niobium boride (Nb₃B₄) (Immm, no. 71) / r2SCAN / ξ0 (clean limit, r2SCAN): 3493 nm / London magnetic penetration depth of the defect-free crystal from r2SCAN: 39 nm / r2SCAN-calculated λ × mean-squared phonon energy: 756 meV² / logarithmic average phonon frequency ω_log: 35.9 meV
yttrium palladium telluride (Y₅PdTe₄) (I4/m, no. 87) / r2SCAN / hyperbolic window width ΔE: 0.00 eV / CIELAB chroma C*ab: 2 / L*: 60 / a* (redness/greenness): 2 / yellowness (b*): 0.00 / smallest principal value of ħω_p: 1.57 eV
KSrGa2Sn2 (P63/mmc) / r2SCAN / G: 24 GPa / elastic modulus: 57 GPa
Al3P2Sb (I-4m2), +0.8% biaxial strain in the (001) plane / RPBE (remark: doubtful) / hole eff. mass (directional harmonic avg.): 0.287 mₑ
rock-salt scandium arsenide (Fm3̄m, no. 225), at p = 10 GPa / PBEsol (remark: without LO-TO splitting) / highest Γ-point phonon frequency: 294 cm⁻¹
triiron tetraselenide (Pmm2, no. 25) / PBE / mass per unit volume: 4.67 g cm⁻³ / energy relative to competing phases: 93 meV atom⁻¹ / E_coh per atom: 3.85 eV per atom / Fermi-level density of states: 0.40 per eV per atom [experimental value: Fe3Se4 (monoclinic, pseudo NiAs type, C2/m): density = 6.52 g/cm³ (powder, 293 K, X-ray density from cell, neutron diffraction)]
potassium mercury selenide (K₂HgSe₂) (I4/mmm, no. 139) / r2SCAN+rVV10 / net magnetic moment μ: 0.00 μB/atom
B3 zinc oxide, -4.5% axial strain in the [111] direction / PBEsol / G_VRH: 37.08 GPa / VRH Young's modulus: 103.0 GPa / E_strained − E_unstrained: 12.73 meV atom⁻¹ / uniaxial stress (tension positive): -6.819 GPa / νH: 0.389 [experimental value: unstrained ZnO (P63mc): Young's modulus = 116 GPa (ceramic, 298 K, 1.8% porosity); unstrained ZnO (hexagonal, P63mc): shear modulus = 45 GPa (polycrystal, 293 K); unstrained ZnO (zincite, P63mc): Poisson's ratio = 0.357]
B2 RuAl (Pm-3m) / PBE / νH: 0.275 / polycrystalline longitudinal elastic wave velocity vl: 6.657 km/s / transverse sound velocity vt of the polycrystalline aggregate: 3.708 km/s / elastic-constant Debye temperature TD: 515.6 K [experimental value: Poisson's ratio = 0.28 (polycrystal, experimental column of Table 8)]
Ca3SiN (Pm-3m), on the lattice of Ca3GeN / PBEsol / intrinsic resistivity at 300 K: 65.7 uOhm cm
Er2O2(SO4) (I-42m) / HSE06 (remark: 4f levels left out) / calculated minimum vertical gap between the valence and conduction bands: 7.45 eV
mercury aluminum selenide (HgAl₂Se₄) (I4̄, no. 82), with the lattice vectors of HgAl₂S₄ / HSE06@PBE / calculated lowest direct bandgap: 2.587 eV
thallium fluoride (Fm3̄m, no. 225) / HSE06 / calculated band gap: 2.86 eV
LiIrAl2 (Fm-3m) / PET-OMAD-S (machine-learned potential) / formation energy per atom: -0.70 eV per atom
manganese(II) chloride (C2/m, no. 12), +1.5% shear deformation between [100] and [010] / rev-vdW-DF2 / calculated band gap: 1.68 eV
CrCoSiP (P2₁, no. 4) / r2SCAN / mass per unit volume: 6.22 g cm⁻³ / E_coh per atom: 4.35 eV per atom / Fermi-level density of states: 0.17 per eV per atom
intermetallic YRhZn (Pnma, no. 62) / r2SCAN+rVV10 / mass per unit volume: 7.71 g cm⁻³ / E_coh per atom: 4.69 eV per atom / Fermi-level density of states: 0.47 per eV per atom
magnesium ruthenium silicide (MgRu₂Si) (Fm3̄m, no. 225) / PBEsol with the coupling to phonons / electronic specific heat coefficient γ: 10.84 mJ/(mol K²)
intermetallic Ca₂Bi (I4/mmm, no. 139), element: F / the filling of voids (a learned potential's choice of filling) / number of F atoms inserted per formula unit: 1
Mg3CdSe4 (P-43m) / PBEsol / lowest zone-centre optic mode frequency (negative when imaginary): 56.05 cm⁻¹ / isotropic average of the lattice thermal conductivity tensor at room temperature: 7.101 W/mK / mean phonon thermal conductivity κph at room temperature, excluding phonon-isotope scattering: 7.355 W/mK
ordered ZrIrSb₀.₅As₀.₅ (P4̄m2, no. 115) / r2SCAN+rVV10 / electron band mass: 0.25 mₑ
cobalt platinum nickel silicide (Co₂PtNiSi₄) (Pm, no. 6), +6.75% shear deformation between [100] and [010] / GFN1-xTB (tight binding) (remark: doubtful: it relaxed to a cell whose proportions differ from the given one's by over 8%) / E_strained − E_unstrained: 10.06 meV atom⁻¹ / shear stress σs: 3.455 GPa
ordered RbI₀.₇₅Br₀.₂₅ (Pm3̄m, no. 221) / PBEsol / polycrystalline longitudinal elastic wave velocity vl: 2.311 km/s / transverse sound velocity vt of the polycrystalline aggregate: 1.253 km/s / elastic-constant Debye temperature TD: 115.6 K
barium lanthanum phosphide (Ba₂LaP₂) (P3̄m1, no. 164) / optB86b-vdW / formation energy per atom: -1.16 eV per atom